Simulation summary

| formula | space group | case | functional | remark | result | experiment |
|---|---|---|---|---|---|---|
| rhombohedral ZnCd3Se4 | R3m | - | GGA-PBEsol | - | wavenumber of the lowest-lying optical phonon at the Brillouin zone centre (negative if imaginary) 28.24 cm^-1; mean κ_lat (T = 300 K) 4.672 W m⁻¹ K⁻¹; lattice contribution to the thermal conductivity normal to the c axis at 300 K 4.769 W m⁻¹ K⁻¹; average lattice thermal conductivity of the isotopically pure crystal at 300 K 4.762 W m⁻¹ K⁻¹ | - |
| trigonal ZnHg2Be3S6 | P3m1 | - | r²SCAN | - | wavenumber of the lowest-lying optical phonon at the Brillouin zone centre (negative if imaginary) 11.26 cm^-1 | - |
| Pb2SnBr6 | R-3m | at 3 GPa | r2SCAN+rVV10 | - | wavenumber of the lowest-lying optical phonon at the Brillouin zone centre (negative if imaginary) 25.08 cm^-1 | - |
| Zr3Mo3N4 | R32 | - | HSE | - | wavenumber of the lowest-lying optical phonon at the Brillouin zone centre (negative if imaginary) 152.8 cm^-1 | - |
| rhombohedral RhKSSe | R3m | - | r²SCAN | - | wavenumber of the lowest-lying optical phonon at the Brillouin zone centre (negative if imaginary) 102.8 cm^-1; mean κ_lat (T = 300 K) 7.962 W m⁻¹ K⁻¹; lattice contribution to the thermal conductivity normal to the c axis at 300 K 10.65 W m⁻¹ K⁻¹; κL along the c axis at 300 K 2.587 W m⁻¹ K⁻¹; average lattice thermal conductivity of the isotopically pure crystal at 300 K 8.129 W m⁻¹ K⁻¹ | - |
| Pb4MgS3Se2 | I4mm | on the lattice of Pb4CdS3Se2 | r²SCAN | - | wavenumber of the lowest-lying optical phonon at the Brillouin zone centre (negative if imaginary) -69.78 cm^-1 | - |
| cubic NiWTi2 | Fm-3m | +1% uniaxial deformation along [001] | HSE | - | wavenumber of the lowest-lying optical phonon at the Brillouin zone centre (negative if imaginary) 192.4 cm^-1 | - |
| tetragonal PbZnAg2S4 | I-4 | biaxially strained by -1.5% in the (001) plane | DFT-LDA | doubtful: differences from other cells or methods may come from unequal k-meshes, smearings or other settings | wavenumber of the lowest-lying optical phonon at the Brillouin zone centre (negative if imaginary) 34.54 cm^-1 | - |
| rhombohedral AuCs3SeS | R3c | - | r2SCAN+D3(BJ) | - | wavenumber of the lowest-lying optical phonon at the Brillouin zone centre (negative if imaginary) 38.31 cm^-1; mean high-frequency relative permittivity 3.525; direction-averaged n(0) 1.878; birefringence Δn (ne − no) 0.249 | - |
| tetragonal AuVHf2 | P4/mmm | - | SevenNet-0 (machine-learned potential) | - | wavenumber of the lowest-lying optical phonon at the Brillouin zone centre (negative if imaginary) 60.29 cm^-1 | - |
| tetragonal VCdAg2Te4 | I-42m | -1% uniaxial deformation along [001] | r²SCAN | - | wavenumber of the lowest-lying optical phonon at the Brillouin zone centre (negative if imaginary) 32.33 cm^-1 | - |
| Si4GeSn3 | Pmm2 | at 0.5 GPa | PET-OMAD-S (machine-learned potential) | - | wavenumber of the lowest-lying optical phonon at the Brillouin zone centre (negative if imaginary) 53.72 cm^-1 | - |
| orthorhombic InCuSSe | I212121 | - | DFT-LDA | - | wavenumber of the lowest-lying optical phonon at the Brillouin zone centre (negative if imaginary) 63.54 cm^-1 | - |
| tetragonal Na2Ca2SbBi | P4mm | - | HISS+SOC | - | wavenumber of the lowest-lying optical phonon at the Brillouin zone centre (negative if imaginary) -47.92 cm^-1 | - |
| akimotoite (MgSiO3) | R-3 | -1.5% uniaxial strain along [1-100] | GGA-PBEsol | - | wavenumber of the lowest-lying optical phonon at the Brillouin zone centre (negative if imaginary) 280.8 cm^-1; mean high-frequency relative permittivity 3.195; direction-averaged n(0) 1.788 | unstrained MgSiO3 (Pbca): electronic permittivity 2.66 (along c, 60 K, polarised infrared reflectance); unstrained MgSiO3 (enstatite (orthorhombic)): refractive index 1.65 (at 589 nm, single value) |
| orthorhombic Hg3CdSTe3 | Amm2 | +1.6% (001) biaxial strain, out-of-plane dimension fixed | r²SCAN | - | wavenumber of the lowest-lying optical phonon at the Brillouin zone centre (negative if imaginary) 16.70 cm^-1 | - |
| tetragonal lithium azide | I4/mcm | - | GGA-PBEsol | doubtful: two programs disagree under PBEsol | wavenumber of the lowest-lying optical phonon at the Brillouin zone centre (negative if imaginary) -109.2 cm^-1 | - |
| tetragonal GaAl2CaSi | I4mm | - | GGA-PBEsol | - | wavenumber of the lowest-lying optical phonon at the Brillouin zone centre (negative if imaginary) 100.9 cm^-1 | - |
| orthorhombic ZnMg4S4Te | Imm2 | - | r²SCAN | - | wavenumber of the lowest-lying optical phonon at the Brillouin zone centre (negative if imaginary) 47.50 cm^-1 | - |
| Zr3Bi2 | R-3m | - | r²SCAN | - | wavenumber of the lowest-lying optical phonon at the Brillouin zone centre (negative if imaginary) 36.47 cm^-1 | - |
| tetragonal cadmium cyanamide | I-42d | biaxially strained by +0.75% in the (100) plane | GGA-PBEsol | - | wavenumber of the lowest-lying optical phonon at the Brillouin zone centre (negative if imaginary) 29.93 cm^-1 | - |
| Ti6ZnAs2 | P-62m | - | HSE | - | wavenumber of the lowest-lying optical phonon at the Brillouin zone centre (negative if imaginary) 126.7 cm^-1 | - |
| tetragonal NbLa2AsO8 | I-4m2 | +2% (100) biaxial strain, out-of-plane dimension fixed | r²SCAN | - | wavenumber of the lowest-lying optical phonon at the Brillouin zone centre (negative if imaginary) 98.23 cm^-1; mean high-frequency relative permittivity 3.533; direction-averaged n(0) 1.880 | - |
| tetragonal In2AuSrGe | I4mm | +1% uniaxial deformation along [110] | GGA-PBEsol | - | wavenumber of the lowest-lying optical phonon at the Brillouin zone centre (negative if imaginary) 51.63 cm^-1 | - |
| orthorhombic AgW5 | Cmmm | biaxially strained by -2% in the (001) plane | r²SCAN | - | wavenumber of the lowest-lying optical phonon at the Brillouin zone centre (negative if imaginary) 65.92 cm^-1 | - |
| CdHfN2 | R-3m | -0.8% biaxial strain in the (0001) plane | r²SCAN | - | wavenumber of the lowest-lying optical phonon at the Brillouin zone centre (negative if imaginary) 67.39 cm^-1; mean high-frequency relative permittivity 8.434; direction-averaged n(0) 2.904 | - |
| trigonal SnGe12Si3 | P3m1 | - | GFN1-xTB (tight binding) | - | wavenumber of the lowest-lying optical phonon at the Brillouin zone centre (negative if imaginary) 24.33 cm^-1 | - |
| LaMo2Si2C | P4/mmm | - | MACE-MPA-0 (machine-learned potential) | - | wavenumber of the lowest-lying optical phonon at the Brillouin zone centre (negative if imaginary) 103.3 cm^-1 | - |
| trigonal Mn2SrAs2 | P-3m1 | - | r²SCAN | not the ground state; doubtful: it relaxed to a cell whose proportions differ from the given one's by over 8% | wavenumber of the lowest-lying optical phonon at the Brillouin zone centre (negative if imaginary) 89.17 cm^-1 | - |
| orthorhombic Ga2In3P4As | Imm2 | -1.5% (001) biaxial strain, out-of-plane dimension fixed | SevenNet-0 (machine-learned potential) | - | wavenumber of the lowest-lying optical phonon at the Brillouin zone centre (negative if imaginary) 45.86 cm^-1 | - |
| HfTi4S10 | C2/m | -0.8% biaxial strain in the (001) plane | rVV10 | - | wavenumber of the lowest-lying optical phonon at the Brillouin zone centre (negative if imaginary) -68.81 cm^-1 | - |
| tetragonal AlZnBS4 | I-4 | - | r²SCAN | - | wavenumber of the lowest-lying optical phonon at the Brillouin zone centre (negative if imaginary) 125.5 cm^-1; mean high-frequency relative permittivity 5.151; direction-averaged n(0) 2.269; birefringence Δn (ne − no) 0.007 | - |